{"compound": "SnGa2Ba3Ge", "space_group": "Imm2", "method": "r2SCAN meta-GGA", "real relative permittivity (n² − k²) at 633 nm": 8.9, "imaginary part of the dielectric constant at a wavelength of 633 nm": 15}
{"compound": "trigonal Mg3Sb2(0001) on top of rhombohedral RbHoO2(10-14)", "method": "r²SCAN+rVV10 with HSE06 band edges", "remark": "4f levels left out", "valence band discontinuity ΔEv (positive if higher in Mg3Sb2) [eV]": 3.48, "conduction band discontinuity ΔEc (positive if higher in Mg3Sb2) [eV]": -1.06}
{"compound": "Ca2Zn2In", "space_group": "Immm", "method": "r2SCAN meta-GGA", "product of resistivity and electron mean free path along the least favourable axis [×10⁻¹⁶ Ω m²]": 17.5}
{"compound": "SnHPO3", "space_group": "Cc", "method": "r²SCAN and r²SCAN+rVV10", "static dielectric constant ε0": 9.2}
{"compound": "X2-Lu2SiO5", "space_group": "C2/c", "method": "HSE06 hybrid DFT", "calculated Eg (direct) [eV]": 6.25, "calculated band gap with SOC [eV]": 6.24, "expt.": "optical gap 6.6 eV (8 K)"}
{"compound": "L12 Co3Ta", "space_group": "Pm-3m", "method": "r2SCAN meta-GGA", "unscreened plasma energy of the conduction electrons [eV]": 4.14, "lowest bulk plasmon energy [eV]": 10.77, "solar absorptance αs (opaque) [%]": 41, "visible light transmittance of a 10 nm film [%]": 8, "absorptive part ε2 of the interband dielectric function averaged from 800 to 2500 nm": 20}
{"compound": "SnMn2K3Cl9", "space_group": "P-3m1", "method": "r²SCAN+U+rVV10", "energy above the convex hull [meV/atom]": 63, "crystallographic density Dx [g/cm^3]": 2.66, "SOC-corrected formation energy [eV/atom]": -1.749}
{"compound": "ZnNi5Fe4(015) surface", "space_group": "Pmmm", "method": "r2SCAN meta-GGA", "E_surf [J m-2]": 2.15}
{"compound": "Sc3InSn2", "space_group": "C2/c", "method": "r2SCAN meta-GGA", "optical reflectivity R at 450 nm [%]": 55, "optical reflectivity R at 550 nm [%]": 54, "optical reflectivity R at 633 nm [%]": 54, "optical reflectivity R at 650 nm [%]": 54}
{"compound": "BiAu2Sb", "space_group": "R-3m", "method": "r²SCAN+rVV10", "remark": "metallic, and in good metals electrons carry most of the heat", "bulk/shear modulus ratio": 4.57, "longitudinal elastic wave velocity (vl) [km s⁻¹]": 3.09, "shear wave velocity [km s⁻¹]": 1.27, "average sound velocity [km s⁻¹]": 1.44, "θD [K]": 149, "minimum lattice thermal conductivity [W m⁻¹ K⁻¹]": 0.38}
{"compound": "ZrHf3N(001) surface", "space_group": "Cm", "method": "r2SCAN meta-GGA", "remark": "on the first side of (001), next to Zr", "DFT-r2SCAN reaction barrier for H2 dissociation from the adsorbed molecular precursor [eV]": 0.13, "H2 dissociation TS energy (r2SCAN) [eV]": -0.34}
{"compound": "Cu3TiF8", "space_group": "P1", "method": "r²SCAN+U", "mean Bader effective charge QB of Cu [e]": 1.03, "mean Bader effective charge QB of Ti [e]": 2.57, "mean Bader effective charge QB of F [e]": -0.71}
{"compound": "AlScLa2O", "space_group": "P4/mmm", "method": "r2SCAN meta-GGA", "shear modulus [GPa]": 36.5, "elastic modulus [GPa]": 93.8, "Poisson's ratio ν": 0.29, "crystallographic density Dx [g/cm^3]": 5.29, "B [GPa]": 71.0, "universal anisotropy index (5G_V/GR + KV/KR − 6)": 1.6}
{"compound": "Ba3Ir4Sn4", "space_group": "I-43m", "method": "r2SCAN meta-GGA", "wavelength at the reflectance minimum [nm]": 550, "reflectivity at the bottom of the spectral dip [%]": 41}
{"compound": "InBiS", "space_group": "C2/m", "system": "holes", "method": "r²SCAN with spin–orbit coupling", "remark": "The undoped crystal's own electrons and holes change the coefficient by 10 μV/K or more up to 10¹⁹ per cm³ at 600 K and up to 10¹⁹ at 900 K, and the second set's often at heavier doping and lower temperature too. Those values hang on the gap, and on giving electrons and holes the same relaxation time. r2SCAN usually makes a gap too narrow. HSE06 gives these bands a gap of 0.41 eV", "maximum PF/τ at 300 K [×10¹⁰ W/(m K² s)]": 14, "maximum PF/τ at 600 K [×10¹⁰ W/(m K² s)]": 28, "maximum PF/τ at 900 K [×10¹⁰ W/(m K² s)]": 37}
{"compound": "a-Zr0.73Hf0.27O0.819N0.787", "method": "r²SCAN+rVV10", "remark": "a learned potential made the glass; this method failed its lab check; its conductivities tend to be low", "Allen-Feldman thermal conductivity at 100 K [W m⁻¹ K⁻¹]": 0.451, "Allen-Feldman thermal conductivity at 150 K [W m⁻¹ K⁻¹]": 0.628, "Allen-Feldman thermal conductivity at 200 K [W m⁻¹ K⁻¹]": 0.756, "Allen-Feldman thermal conductivity at 250 K [W m⁻¹ K⁻¹]": 0.847, "Allen-Feldman thermal conductivity at 400 K [W m⁻¹ K⁻¹]": 0.991, "Allen-Feldman thermal conductivity at 500 K [W m⁻¹ K⁻¹]": 1.03}
{"compound": "AuNiF", "space_group": "Cmc21", "method": "r2SCAN meta-GGA", "stiffness coefficient c44 [GPa]": 57.6, "stiffness coefficient c55 [GPa]": 22.9, "stiffness coefficient c66 [GPa]": 32.1}
{"compound": "ordered PbSi0.5Ge1.5", "space_group": "Cm", "system": "with the lattice vectors of Sn2SiGe3", "method": "PBEsol+SOC", "density of states N(E) averaged over approximately EF ± 0.2 eV [states/eV per atom]": 0.093}
{"compound": "Rb3Pr3P4S16", "space_group": "P-1", "system": "interstitial Pr", "method": "r²SCAN+rVV10 with HSE06 band edges", "remark": "further charges may be stable; 4f levels left out", "E(3+/+) - E_VBM [eV]": 1.50, "E_CBM - E(3+/+) [eV]": 1.77, "E(0/-) - E_VBM [eV]": 2.27, "E_CBM - E(0/-) [eV]": 1.00}
{"compound": "Lu2MgO4", "space_group": "Fd-3m", "method": "AM05", "effective mass of electrons [mₑ]": 0.40}
{"compound": "ordered Sb2Se0.5S2.5", "space_group": "Pmn21", "method": "r²SCAN+rVV10", "enthalpy of formation [eV/atom]": -0.31}
{"compound": "AuCaSrSb", "space_group": "F-43m", "system": "+0.75% axial strain in the [100] direction", "method": "r²SCAN+rVV10", "volume per atom [Å3/atom]": 28.2}
{"compound": "MgTiRuIr", "space_group": "F-43m", "method": "r2SCAN meta-GGA", "shear modulus [GPa]": 91.3, "elastic modulus [GPa]": 238, "Poisson's ratio ν": 0.30, "crystallographic density Dx [g/cm^3]": 10.4, "B [GPa]": 198, "universal anisotropy index (5G_V/GR + KV/KR − 6)": 0.00}
{"compound": "ErFeO3", "space_group": "Pnma", "system": "at 300 K", "method": "r²SCAN+U", "cubic-to-harmonic force ratio in percent at classical thermal displacements": 14, "percentage contribution of four-phonon processes to the scattering of heat-carrying phonons": 10, "tunnelling contribution as a percentage of thermal conductivity": 9}
{"compound": "Sr3Ba3S2Se4", "space_group": "C2", "method": "r2SCAN meta-GGA", "crystallographic density Dx [g/cm^3]": 4.478, "average nearest-neighbor distance [Å]": 3.139, "cell parameter a [Å]": 7.824, "lattice parameter b [Å]": 13.57, "lattice constant c [Å]": 7.820, "lattice parameter β (conventional cell) [°]": 109.5}
{"compound": "Al6Zn2Ni", "space_group": "P-62m", "method": "r2SCAN meta-GGA", "optical absorption per unit volume of a small spherical particle in water between 400 and 700 nm [μm²/μm³]": 5.6, "optical absorption per unit volume of a small spherical particle in water between 700 and 1350 nm [μm²/μm³]": 2.2}
{"compound": "CsRb2As", "space_group": "Fm-3m", "method": "HSE06 hybrid DFT", "calculated energy gap [eV]": 1.28}
{"compound": "amorphous SiO2/predominantly crystalline HfO2 with an oxide layer of 75% tin and 25% calcium", "method": "r2SCAN meta-GGA", "remark": "a learned potential made the glass", "gate threshold voltage shift [V]": -0.205, "added thickness [Å]": 2.575, "energy per cation relative to the crystalline oxide [eV]": 0.372}
{"compound": "Heusler InZrAu2", "method": "r2SCAN meta-GGA", "most intense Raman peak [cm^-1]": 83}
{"compound": "ordered Sn0.5Ge2Si0.5N4", "space_group": "R3m", "method": "PET-OMat-S (machine-learned potential)", "elastic tensor component C44 [GPa]": 140.7, "Poisson's ratio (Voigt–Reuss–Hill average)": 0.204, "Vickers hardness (empirical model) [GPa]": 23.21, "vL (polycrystal) [km s⁻¹]": 8.155, "aggregate shear-wave velocity VS [km s⁻¹]": 4.972, "Debye temperature from elastic constants [K]": 747.0}
{"compound": "Rh2GaAl", "space_group": "P4/mmm", "method": "r2SCAN meta-GGA", "shear modulus [GPa]": 96.5, "elastic modulus [GPa]": 252, "Poisson's ratio ν": 0.31, "crystallographic density Dx [g/cm^3]": 9.41, "B [GPa]": 216, "universal anisotropy index (5G_V/GR + KV/KR − 6)": 0.08}
{"compound": "Zr3CaSr2N6", "space_group": "C2/m", "method": "HSE06 hybrid DFT", "enthalpy of formation [eV/atom]": -1.46}